In4PAs3 (P-4m2) by r²SCAN => V/N 27.8 Å³ per atom
In2Ge2O7 (C2/m), at 12 GPa by HSE06 => V/N 12.0 Å³ per atom; vs expt.: In2Ge2O7 (C2/m) at ambient pressure: volume = 12.73 Å³/atom (300 K, diffraction)
strontium thiogallate (Fddd, no. 70) by r²SCAN0 => V/N 23.5 Å³ per atom
Au1 Hf1 In1 (F-43m, no. 216), -1% biaxial strain in the (001) plane by MS0 => V/N 21.4 Å³ per atom
Sn2Si3 (Imm2) by r²SCAN => V/N 25.6 Å³ per atom
Mg3 Pt4 Ti1 (Pmma, no. 51) by r²SCAN => V/N 15.5 Å³ per atom
Al4 Co2 Ni3 Pt3 (Pm, no. 6), at 5 GPa by PBEsol => V/N 12.3 Å³ per atom
BeAg2GeTe4 (Fmm2) by BEEF-vdW => V/N 30.3 Å³ per atom
Ni2 Pd2 Sb4 Ti3 (Pm, no. 6) by r²SCAN => V/N 18.4 Å³ per atom
3BS (Pb₄O₂(SO₄)(OH)₂) by r²SCAN+rVV10 => V/N 15.2 Å³ per atom
Bi1 S1 Y1 (P4/nmm, no. 129) by PBEsol => V/N 24.7 Å³ per atom
SrVO3F (Pnma) by r²SCAN => V/N 14.0 Å³ per atom
bct5 silicon, no spin by r²SCAN => V/N 17.5 Å³ per atom; vs expt.: Si (Fd-3m): volume = 20.02 Å³/atom (300 K, diffraction)
Ge1 Mg1 Na4 Se6 Si1 (P1, no. 1) by HSE06 => V/N 24.1 Å³ per atom
Ag1 Ba2 Bi1 O6 (Fm-3m, no. 225) by r²SCAN => V/N 15.0 Å³ per atom
Cl6 Cs1 In2 Y1 (R3, no. 146) by r²SCAN+rVV10 => V/N 32.9 Å³ per atom
Mg2Zn2S3Te (R3m) by PBEsol+D3(BJ) => V/N 22.3 Å³ per atom
Bi1 Br6 Cd1 K1 (P312, no. 149) by HSE06 => V/N 37.6 Å³ per atom
Ag4 Al2 Mg1 (R-3m, no. 166) by r²SCAN => V/N 17.7 Å³ per atom
TaNbPt2Au8 (C2/m) by HSE06 => V/N 17.0 Å³ per atom
TaTi3Co12 (Immm) by MACE-MPA-0 (machine-learned potential) (remark: doubtful: it relaxed to a cell whose proportions differ from the given one's by over 8%) => V/N 12.0 Å³ per atom
Cu3 Ga1 La2 O6 (C2/m, no. 12) by PBEsol (remark: doubtful: it relaxed to a cell whose proportions differ from the given one's by over 8%) => V/N 15.2 Å³ per atom
ordered Mg₀.₇₅Cd₀.₂₅ (Fm-3m, no. 225) by HSE06 => V/N 22.0 Å³ per atom
ordered Sn₀.₁₂₅Ge₀.₁₂₅Si₀.₇₅ (Pm, no. 6) by HISS => V/N 21.7 Å³ per atom